Calculated properties

DFT (r2SCAN) run on Li₂MnCrSe₄ [P2/m, monoclinic] finished: formation energy per atom = -1.05 eV atom⁻¹
DFT (LDA) run on CaLaIn₄ [F-43m, cubic] finished: formation energy per atom = -0.48 eV atom⁻¹
PBE0 run on hexagonal lanthanum oxysulphide finished: formation energy per atom = -3.37 eV atom⁻¹; vs measured: formation enthalpy -1724 kJ/mol (powder, average of compiled experimental values)
DFT (r2SCAN) run on LaPd₂Ag [R-3m, rhombohedral] finished: formation energy per atom = -0.57 eV atom⁻¹
DFT (r2SCAN) run on benitoite-type BaSi₄O₉ finished: formation energy per atom = -3.10 eV atom⁻¹
DFT (r2SCAN) run on SrFe₃Ge₂ [P6₃/mmc, hexagonal] finished: formation energy per atom = -0.24 eV atom⁻¹
SevenNet-l3i5 (machine-learned potential) run on YTlGeBr₆ [P312, trigonal] finished: formation energy per atom = -1.34 eV atom⁻¹
r2SCAN+U run on NaTlNpF₆ [P-31c, trigonal] finished: formation energy per atom = -3.27 eV atom⁻¹